{"compound": "layered perovskite Na2La2Ti3O10", "method": "r2SCAN", "cell volume per atom [A^3/atom]": 12.4, "measured": "volume = 12.36 Å³/atom (diffraction)"}
{"compound": "ThPtGe", "space_group": "F-43m", "method": "r2SCAN", "cell volume per atom [A^3/atom]": 23.4}
{"compound": "SrAg2", "space_group": "Imma", "method": "r2SCAN", "cell volume per atom [A^3/atom]": 25.5, "measured": "volume = 25.57 Å³/atom (diffraction)"}
{"compound": "BaNi2Ge", "space_group": "R-3m", "method": "r2SCAN", "cell volume per atom [A^3/atom]": 20.5}
{"compound": "PbGeO3 (lead metagermanate)", "space_group": "R-3, No. 148", "method": "rev-vdW-DF2", "cell volume per atom [A^3/atom]": 15.6, "measured": "PbGeO3 (P2/c): volume = 15.95 Å³/atom (diffraction)"}
{"compound": "LaLuSb", "space_group": "I4/mmm, No. 139", "method": "r2SCAN", "cell volume per atom [A^3/atom]": 30.3}
{"compound": "ScAg2Al", "space_group": "Fm-3m, No. 225", "method": "r2SCAN", "cell volume per atom [A^3/atom]": 17.7, "measured": "volume = 17.68 Å³/atom (diffraction)"}
{"compound": "Li3SCl", "space_group": "R3m, No. 160", "method": "r2SCAN", "cell volume per atom [A^3/atom]": 17.5}
{"compound": "Pd4PtInP", "space_group": "P4/mmm, No. 123", "method": "r2SCAN", "cell volume per atom [A^3/atom]": 15.6}
{"compound": "GaAlO3", "space_group": "R-3, No. 148", "method": "r2SCAN", "cell volume per atom [A^3/atom]": 9.1}
{"compound": "Na2HfS3", "space_group": "C2/m, No. 12", "method": "r2SCAN", "cell volume per atom [A^3/atom]": 20.7}
{"compound": "YNi2", "space_group": "Fd-3m", "method": "revPBE", "cell volume per atom [A^3/atom]": 15.5, "measured": "volume = 15.04 Å³/atom (diffraction)"}
{"compound": "Ga3Al", "space_group": "Cm, No. 8", "method": "r2SCAN", "cell volume per atom [A^3/atom]": 19.3}
{"compound": "La3HoO4Te2", "space_group": "Amm2, No. 38", "method": "PBEsol", "cell volume per atom [A^3/atom]": 20.8}
{"compound": "Zr7Te5", "space_group": "C2/m", "method": "r2SCAN+rVV10", "cell volume per atom [A^3/atom]": 27.0}
{"compound": "K3(NO2)2I", "space_group": "C2/m, No. 12", "method": "r2SCAN", "cell volume per atom [A^3/atom]": 23.6}
{"compound": "ThIrSb", "space_group": "F-43m, No. 216", "method": "r2SCAN+rVV10", "cell volume per atom [A^3/atom]": 25.2}
{"compound": "Na4IF3", "space_group": "Pm-3m, No. 221", "method": "PET-OMAD-S (machine-learned potential)", "cell volume per atom [A^3/atom]": 20.0}
{"compound": "rutile GeO2", "space_group": "P42/mnm", "method": "PBEsol", "cell volume per atom [A^3/atom]": 9.4, "measured": "volume = 9.23 Å³/atom (diffraction)"}
{"compound": "AgTe3I", "space_group": "Pmna, No. 53", "method": "r2SCAN+rVV10", "cell volume per atom [A^3/atom]": 34.1, "measured": "volume = 33.55 Å³/atom (diffraction)"}
{"compound": "Ca4Se3S", "space_group": "Pm-3m, No. 221", "method": "PBE", "cell volume per atom [A^3/atom]": 26.0}
{"compound": "L12 TiRh3", "method": "r2SCAN", "cell volume per atom [A^3/atom]": 13.9, "measured": "volume = 13.96 Å³/atom (diffraction)"}
{"compound": "V5Co2Ir", "space_group": "P-4m2, No. 115", "method": "r2SCAN", "cell volume per atom [A^3/atom]": 12.5}
{"compound": "CaMgPN3", "space_group": "Cc, No. 9", "method": "r2SCAN", "cell volume per atom [A^3/atom]": 12.1}